Simulation summary

| Crystal | Space group | Case | Method | Result | experiment |
|---|---|---|---|---|---|
| Ba4CaCu2O6(CO3) | Amm2 | - | r2SCAN | crystal density 5.33 g cm⁻³; energy relative to the most stable decomposition products -5 meV per atom; E_coh per atom 5.32 eV per atom | - |
| Rb2Sr(TeO3)2 | R-3 | - | PBEsol | computed minimum direct band gap 3.70 eV | - |
| MgCd2Mn3Te6 | P4/mmm | - | PBE | computed Eg 0.0 eV | - |
| CaZnOS | P3m1 | - | r2SCAN | computed minimum direct band gap 3.30 eV | CaZnOS (P63mc): optical gap 4.5 eV (the peak of the host exciton's band, not its onset, at 10 K, by luminescence excitation spectroscopy, on a powder) |
| Ni9Al7 | Pm-3m | no spin | PBE | volume 12 Å^3/atom | - |
| MgZn3TeS3 | Cm | - | r2SCAN+rVV10 | net magnetic moment μ 0.0 μB per atom | - |
| AlSb | F-43m | +1.5% biaxial strain in the (001) plane | PBE+SOC | E_strain 3.217 meV per atom; mean biaxial stress (tension positive) 1.123 GPa | - |
| ZrTaOs2Ir2 | P4/mmm | - | r2SCAN | crystal density 18.24 g cm⁻³; energy relative to the most stable decomposition products 218 meV per atom; E_coh per atom 7.73 eV per atom; electronic DOS g(EF) 0.77 per eV per atom | - |
| zinc blende GaP | - | - | HSE06@PBE | computed Eg 2.2 eV | band gap 2.25 eV (zincblende, indirect) |
| Cs2PbSn | C2/c | - | HSE06 | computed minimum direct band gap 1.40 eV | - |
| BaSr2NiO4 | Immm | - | r2SCAN+U+rVV10 | net magnetic moment μ 0.0 μB per atom | - |
| Na2CaO2 | Pbcn | - | r2SCAN | crystal density 2.58 g cm⁻³; energy relative to the most stable decomposition products 138 meV per atom; E_coh per atom 3.95 eV per atom | - |
| NiSiS | P2_13 | - | PBE | formation energy per atom -0.4 eV per atom | - |
| MgO | Fm-3m | - | r2SCAN | computed Eg 5.7 eV | band gap 7.8 eV |
| Sc2Pb | I4/mmm | - | a learned potential, on a structure that the potential relaxed and DFT didn't | V_MLIP (MLIP-relaxed geometry, not DFT-relaxed) 24.06 Å^3/atom; ΔEf with both energy and relaxation from an ML potential instead of DFT -0.483 eV per atom; machine-learned force field energy above the hull of competing phases (MLFF-optimised geometry, not optimised by DFT) 36 meV per atom | - |
| Th7Rh3 | P63mc | - | r2SCAN | net magnetic moment μ 0.0 μB per atom | - |